DFT results

Within an optimally tuned hybrid with spin-orbit coupling, LiCa3Zr3TaO12 [P2_1, no. 4] is found to have a calculated band gap of 6.44 eV.
In the lab, Er2S3 (P21/m) shows a band gap of 2.58 eV (monoclinic, single crystal). δ-Er2S3 [P2_1/m, no. 11] (single point on the r2SCAN geometry) was studied in r2SCAN0 (remark: 4f levels left out), where its calculated band gap equals 3.23 eV.
Within DSH+SOC, Ba2Lu2O5 [P4/mmm] (at 8 GPa) is found to have a calculated band gap of 4.78 eV.
I8Br3Cl [P1, no. 1] was studied in HSE06+D3(BJ), where its calculated band gap equals 2.04 eV.
Sr2Hf2ZrO8 [C2/m, no. 12] was studied in DD-r2SCANH, where its calculated band gap equals 7.14 eV.
In the lab, YScO3 (phase not stated) shows a band gap of 5.8 eV (film, co-sputtered on Ge). Within HSE06+D3, YScO3 [R-3, no. 148] is found to have a calculated band gap of 6.27 eV.
Experimentally, N2 (Pa-3) has an optical gap of 8.5 eV (film, 6 K, VUV absorption). gamma-N was studied in DSH, where its calculated band gap equals 14.45 eV.
BaSrScSbO6 [Cm, no. 8] was studied in PBE0-1/3, where its calculated band gap equals 7.45 eV.
Within HSE06 hybrid DFT, Li4Al3Ge3O12I [P-43n, no. 218] is found to have a calculated band gap of 4.63 eV.
Within DFT-LDA, Hf4NbMo [Cmmm] is found to have a calculated band gap of 0.00 eV.
Hf2NiIr [P2_1/m, no. 11] was studied in r2SCAN meta-GGA, where its calculated band gap equals 0.00 eV.
Within rev-vdW-DF2, NH4Cl phase III is found to have a calculated band gap of 5.04 eV.
Within HSE06 hybrid DFT, Cs3Li2CeCl9 [P-3m1, no. 164] is found to have a calculated band gap of 2.27 eV.
Within HSE06 hybrid DFT, Na3DyEr2S6 [C2/m, no. 12] (remark: 4f levels left out) is found to have a calculated band gap of 3.23 eV.
Within HSE06 hybrid DFT, Cs5AuI4 [I4/m, no. 87] is found to have a calculated band gap of 4.11 eV.
Experiment gives GeO2 (rutile, P42/mnm) an optical gap of 5.35 eV (direct-allowed transition). Within HSE06 hybrid DFT, GeO2 [Fddd, no. 70] is found to have a calculated band gap of 5.36 eV.
Within HSE06 hybrid DFT, YbInI4 [P2/m, no. 10] is found to have a calculated band gap of 0.00 eV.
Within r2SCAN meta-GGA, MgSnI4 [Imma] is found to have a calculated band gap of 2.39 eV.
C20H20N4O18Tb2 [P-1, no. 2] was studied in HSE06 hybrid DFT (remark: 4f levels left out), where its calculated band gap equals 4.10 eV.
GaAl2P3 [Imm2, no. 44] (ε_biax = +3% in the (001) plane, all other strains zero) was studied in HSE06 hybrid DFT, where its calculated band gap equals 2.20 eV.
Within HSE06 hybrid DFT, HfTiNiSi2 [Pmc2_1, no. 26] is found to have a calculated band gap of 0.00 eV.
Within r2SCAN meta-GGA, Na4Pt3 [P6/mmm, no. 191] is found to have a calculated band gap of 0.00 eV.
YCo5P3 [Pnma, no. 62] was studied in r2SCAN meta-GGA, where its calculated band gap equals 0.00 eV.
KZnSb [P-6m2] was studied in QSGW, where its calculated band gap equals 1.61 eV.